Calculated properties

ordered Ba0.5Sr1.5CuSi2O7 in Cm by DFT-PBEsol -> net moment 0.08 μB/atom
ordered Ba0.2Sr0.4Ca0.4F2 in R-3m by DFT-r2SCAN -> net moment 0.00 μB/atom
Co5Ir in P4/mmm, -0.5% biaxial strain in the (001) plane by PBEsol+SOC -> net moment 1.27 μB/atom
rocksalt SbU(001) surface, 15.2 Å film by DFT (LDA) -> net moment 1.29 μB/atom
thiospinel Cr2MnS4 by optB88-vdW -> net moment 0.14 μB/atom; vs experiment: saturation moment per atom = 0.1857 μB (powder, 4.2 K, magnetisation)
Co2FePt(110) surface in P4mm, 3.7 Å film by DFT-HSE06 (remark: doubtful: the cells may be in different spin or electronic states, so their differences needn't come from the stated change) -> net moment 1.99 μB/atom
BaCl4Pu in C2/c by r2SCAN+U -> net moment 1.00 μB/atom
Cu2MnNa2Se4 in C2/m by DFT-r2SCAN -> net moment 0.40 μB/atom
FLaO3Si in P-62c by DFT-r2SCAN -> net moment 0.00 μB/atom
IrMnRh2 in I4/mmm by DFT-r2SCAN -> net moment 0.00 μB/atom
FeMn2Ni4Pt in Cmmm by DFT (LDA) -> net moment 1.52 μB/atom
Hf10In3Sb3 in Fmm2 by r2SCAN+rVV10 -> net moment 0.00 μB/atom
Br6Na2Ru in R-3 by DFT (LDA) -> net moment 0.22 μB/atom
F5Mn3O in P2/m by r2SCAN+U -> net moment 0.00 μB/atom
Li2ThN2 in P-3m1 by r2SCAN+D4 -> net moment 0.00 μB/atom
LaLi2MgN4ScSr in P21 by DFT-r2SCAN -> net moment 0.00 μB/atom